DFT results

| crystal | space group | system | experiment | theory | remark | result |
|---|---|---|---|---|---|---|
| tetragonal FeClF2 | P42/mnm | - | - | r²SCAN+U | - | maximum altermagnetic spin splitting 0.40 eV; average altermagnetic spin splitting 0.059 eV; E(lowest non-altermagnetic order) − E(lowest altermagnetic order) 2.9 meV per magnetic atom |
| hexagonal ZrBeB | P-6m2 | - | - | linear response in r²SCAN | - | λe-ph 0.41 |
| AlSnO3 | P-31m | - | - | r²SCAN+rVV10 | - | calculated Kane energy EP of the lowest direct interband transition 3.47 eV |
| orthorhombic MgTa2O3N2 | Cmcm | - | - | r²SCAN | - | calculated band gap Eg 2.4 eV |
| fluorite-type PtSn2 | - | - | a = 6.439 Å (diffraction) | GGA-PBEsol | - | D_calc 10.70 g cm⁻³; average nearest-neighbour interatomic distance 2.794 Å; lattice parameter a 6.452 Å; average of the 4 shortest interatomic distances from the Sn site 2.794 Å |
| L12 Ag3Mg | Pm-3m | - | - | GGA-PBE | - | density of electronic states g(E) within roughly 0.2 eV on either side of the Fermi level 0.284 states/eV per atom; mean Fermi velocity ⟨vF⟩ 12.06 10⁵ m/s |
| tetragonal SrZn(CN2)2 | I-42d | - | - | GGA-PBEsol | - | D_calc 3.59 g cm⁻³ |
| tetragonal MoGeSi | I4mm | - | - | revPBE | - | calculated band gap Eg 0.0 eV |
| Sr3GeO5 | I4cm | - | - | r²SCAN | - | total magnetic moment per atom 0.0 μB/atom |
| trigonal LuBiO3 | P3m1 | - | - | r²SCAN | - | D_calc 10.19 g cm⁻³; E_compound − E_competing phases 127 meV per atom; energy of cohesion 5.47 eV/atom |
| hexagonal ThRh4Si6 | P-6m2 | - | - | r²SCAN | - | total magnetic moment per atom 0.0 μB/atom |
| tetragonal ZnCo3S4 | I-42m | - | - | r²SCAN | - | total magnetic moment per atom 0.0 μB/atom |
| tetragonal In3P2As | I-4m2 | - | - | HSE | - | calculated minimum direct band gap 1.094 eV |
| monoclinic HfSnSe4 | C2/m | isolated sheet, 1 layer | - | PBE+D3(BJ) | - | cleavage energy Ecl 0.4 J/m2 |
| tetragonal ScZr5Sn2 | I4/mmm | - | - | r²SCAN | - | total magnetic moment per atom 0.0 μB/atom |
| tetragonal LiAlSi | P4/nmm | - | LiAlSi (F-43m): volume 17.38 Å³/atom (diffraction) | r²SCAN | - | average volume per atom 18 Å^3/atom |
| Heusler LiAg2Sn | - | - | volume 17.90 Å³/atom (293 K, diffraction) | r²SCAN | - | average volume per atom 18 Å^3/atom |
| orthorhombic Ta2O4ICl | Amm2 | - | - | r²SCAN+rVV10 | - | D_calc 7.02 g cm⁻³; E_compound − E_competing phases 9 meV per atom; energy of cohesion 6.38 eV/atom |
| NiAs-type titanium monosulphide | - | - | volume 15.18 Å³/atom (diffraction) | SevenNet-0 (machine-learned potential) | - | average volume per atom 15 Å^3/atom |
| fluorite cadmium difluoride | Fm-3m | on the lattice of CaF2 | unstrained CdF2 (Fm-3m): electron mass 0.4 m_e | WC | - | me* 0.37 m_e |
| PdRuGe | F-43m | - | - | GGA-PBEsol | - | ρ(300 K) 11 μΩ·cm |
| Mn2Se2O7 | C2 | - | - | r²SCAN+U+rVV10 | - | D_calc 4.30 g cm⁻³; E_compound − E_competing phases 74 meV per atom |
| monoclinic Rb3Cu4Se4(40-1) | C2/m | - | - | GGA-PBE | - | work function φ 3.4 eV |
| trigonal BaAl2Si2 | P-3m1 | - | - | GGA-PBE | - | D_calc 3.37 g cm⁻³; E_compound − E_competing phases 32 meV per atom; energy of cohesion 3.86 eV/atom; DOS at the Fermi level 0.16 per eV per atom |
| cubic perovskite CsHgF3 | Pm-3m | - | - | mBJ | doubtful | hole effective mass (harmonic mean over directions) 0.920 m_e |
| tetragonal Cs2AgPdCl5 | P4/mmm | - | - | a calculation of effective masses (r²SCAN on HSE06's structure, without spin-orbit coupling) | - | average hole effective mass 1.33 m_e; electron DOS mass 0.51 m_e; smallest principal value of the conduction-band effective mass tensor 0.50 m_e; electron effective mass in the heaviest direction 0.58 m_e; energy separation to the next conduction band at the CBM 3.65 eV; valence-band DOS effective mass 3.32 m_e |
| tetragonal HgCdSiTe4 | I-4 | - | - | r²SCAN+rVV10 | - | D_calc 5.99 g cm⁻³; energy of cohesion 2.64 eV/atom |
| TiCrSi4 | F222 | - | - | r²SCAN | - | D_calc 4.55 g cm⁻³; energy of cohesion 4.79 eV/atom; DOS at the Fermi level 0.485 per eV per atom |
| monoclinic Ni2Pt2GeSi3 | Pm | -1.6% uniaxial strain along [010] | - | RPBE | - | average volume per atom 14 Å^3/atom |
| tetragonal BeICl | P42/nmc | - | - | r²SCAN+rVV10 | - | formation energy per atom -1.1 eV/atom |
| BaY2O4 | Fd-3m | - | - | PBEsol, harmonic | - | PBEsol frequency of the lowest zone-center optical mode (imaginary given as negative) 108 cm^-1; highest zone-centre vibrational frequency in PBEsol neglecting LO–TO splitting 556 cm^-1; lowest phonon frequency at cell-doubling q-points (PBEsol, negative if imaginary) 54 cm^-1; largest imaginary phonon frequency from PBEsol (shown as negative, 0 if none) 0 cm^-1; maximum phonon frequency (PBEsol) 556 cm^-1; average phonon frequency (PBEsol) 277 cm^-1 |
| hexagonal Bi2Ti2PoS4 | P-6m2 | - | - | r²SCAN+D4 | the magnetic order is undecided | total magnetic moment per atom 0.0 μB/atom |